Calculations on Ca$_2$Ti$_2$O$_5$Se$_2$ (C2/m, No. 12) with r²SCAN yield a shear modulus G of 41.7 GPa, a Young's modulus of 108 GPa, a Poisson's ratio of 0.30, a density of 3.89 g/cm3, a bulk modulus (K) of 83.5 GPa and a universal anisotropy factor A$_U$ of 2.2. Calculations on HfNb$_3$O$_6$ (R-3, No. 148) with r²SCAN yield a distance between the nearest hafnium and oxygen atoms of 2.01 Å and a distance between the nearest niobium and oxygen atoms of 2.04 Å. Calculations on Pb6S5 (C2/m) with AM05 yield a calculated band-gap energy of 0.00 eV. Calculations on TaNbCo$_3$Cu (R3m, No. 160) (biaxial ε$_∥$ = +1.5%, (0001) plane) with r²SCAN (remark: without LO-TO splitting) yield a top zone-centre optical mode of 384 1/cm. Calculations on PbSi$_3$Ge$_4$ (R3m, No. 160) with r²SCAN (remark: metallic, and in good metals electrons carry most of the heat; the lattice part leaves out scattering by electrons, so may be too high) yield a lowest optical phonon frequency at Γ (imaginary shown as negative) of 35.96 1/cm, a Tr(κ$_L$)/3 at 300 K of 11.79 W/m·K, a 300 K lattice thermal conductivity (LTC) transverse to the c axis of 15.97 W/m·K and a directionally averaged lattice thermal conductivity at 300 K without isotope scattering of 14.26 W/m·K. With r²SCAN, we obtain for LaNi$_3$Al$_2$ (P6/mmm, No. 191) a lanthanum 5d density of states at the Fermi energy per eV per lanthanum atom of 0.70, a lanthanum 4f density of states at the Fermi energy per eV per lanthanum atom of 0.060, a nickel 3d density of states at the Fermi energy per eV per nickel atom of 0.43 and an aluminum 3p density of states at the Fermi energy per eV per aluminum atom of 0.27. With r2SCAN and r2SCAN+rVV10, we obtain for CuC$_6$N$_2$H$_4$SCl (Ima2, No. 46) an electronic part of the relative permittivity (ε$_{el}$) of 4.53, an ionic dielectric constant of 1.42, a refractive index of 2.13, a Δn of 0.776, a below-bandgap Fresnel reflectance of 0.130 and an α$_e$ of 22.5 Å³ per formula unit. With HSE06, we obtain for the point defect Li$_{Cd}$ in chalcopyrite cadmium tin arsenide a (0/−) level relative to the valence band maximum of 0.02 eV and a (0/−) level's depth below the conduction band minimum of 0.26 eV. With r2SCAN+U, we obtain for K$_2$MnCl$_2$F$_2$ (I4/mmm, No. 139) a distance between the nearest manganese and fluorine atoms of 2.16 Å, a distance between the nearest manganese and chlorine atoms of 2.51 Å and a distance between the nearest potassium and fluorine atoms of 2.93 Å. With SevenNet-l3i5 (machine-learned potential), we obtain for MgCdCu$_2$O$_4$ (R3m, No. 160) an incompressibility of 111 GPa. With r²SCAN, we obtain for La2Cu4AuGe3 (P-4m2) a free-carrier plasma frequency of 4.22 eV, an rms Fermi velocity ⟨v_F²⟩^(1/2) of 5.95 ×10⁵ m/s, a product of resistivity and mean free path of 18.6 ×10⁻¹⁶ Ω m², a smallest principal plasma frequency of 3.21 eV, a ħω_p (max) of 4.64 eV and a product of resistivity and electron mean free path along the most favourable axis of 15.9 ×10⁻¹⁶ Ω m². Calculations on the (20-1) surface of Sr2RhF8 (C2/m) (ending in F over F and Sr, from the bulk band edges) with r²SCAN yield an E$_{vac}$ − E$_{VBM}$ of 8.15 eV. With HSE06, we obtain for cubic dicalcium stannide (Fm-3m, No. 225) an electronic part of the relative permittivity (ε$_{el}$) of 9.72, a refractive index of 3.12, a Δn of 0.000, a below-bandgap Fresnel reflectance of 0.264 and an α$_e$ of 19.1 Å³ per formula unit. With r2SCAN+rVV10, we obtain for CsBaNbS$_4$ (P2$_1$/m, No. 11) a Pugh's ratio B/G of 2.16, a compressional wave velocity of 2.27 km s⁻¹, a S-wave velocity V$_S$ of 1.21 km s⁻¹, a Debye-averaged speed of sound of 1.36 km s⁻¹, a Debye temperature (Θ$_D$) of 127 K and a κ$_{min}$ of 0.26 W/m·K. With SCAN, we obtain for Al$_3$Ga (Pm-3m, No. 221) a formation enthalpy of 0.01 eV per atom. Calculations on the Ca$_{0.5}$Sr$_{0.5}$TiO$_3$/sodium antimonate interface, strained to NaSbO$_3$ (001) with a dielectric-dependent hybrid + spin-orbit coupling yield a ΔE$_v$ (Ca0.5Sr0.5TiO3 relative to NaSbO3) of 1.212 eV, a calculated energy gap of Ca0.5Sr0.5TiO3 of 3.657 eV and a calculated energy gap of NaSbO$_3$ of 3.815 eV. Calculations on hafnium germanate (P2$_1$/c, No. 14) with GGA-PBEsol yield a m$_e$* of 0.42 m_0. Calculations on Sc$_2$Zn$_6$Ge$_3$ (P-62m, No. 189) with r²SCAN yield an electronic DOS at the Fermi energy of 0.18 per eV per atom. Calculations on Lu$_2$Pb$_2$O$_7$ (Fd-3m, No. 227) with r²SCAN yield a lowest optical phonon frequency at Γ (imaginary shown as negative) of 69.86 1/cm, an average high-frequency dielectric constant of 5.178, a mean long-wavelength refractive index of 2.276 and a Δn (n$_e$ − n$_o$) of 0.000. With r2SCAN+rVV10, we obtain for C$_6$H$_8$CdI$_2$N$_4$ (C2/c, No. 15) a volume of 13.4 Å3/atom. When C6H8CdI2N4 (C2/c) is measured, the volume is 14.04 Å³/atom (296 K, diffraction). Calculations on Y$_2$Co$_2$Cu (Immm, No. 71) with r2SCAN + spin-orbit coupling yield an orbital contribution to the Y magnetic moment with spins oriented along the a axis of 0.001 Bohr magnetons, an orbital contribution to the Co magnetic moment with spins oriented along the a axis of 0.065 Bohr magnetons and a Co orbital moment for magnetization along the c axis of 0.066 Bohr magnetons. Calculations on BaAl$_4$Se$_7$ (Pc, No. 7) with r2SCAN+rVV10 yield an elastic stiffness C46 of 0.0 GPa. Calculations on Sr$_2$Ag$_3$Zn$_2$ (C2/m, No. 12) with r²SCAN yield an incompressibility of 46 GPa. With r²SCAN, we obtain for post-perovskite calcium stannate a distance between the nearest tin and oxygen atoms of 2.05 Å and a distance between the nearest calcium and oxygen atoms of 2.31 Å.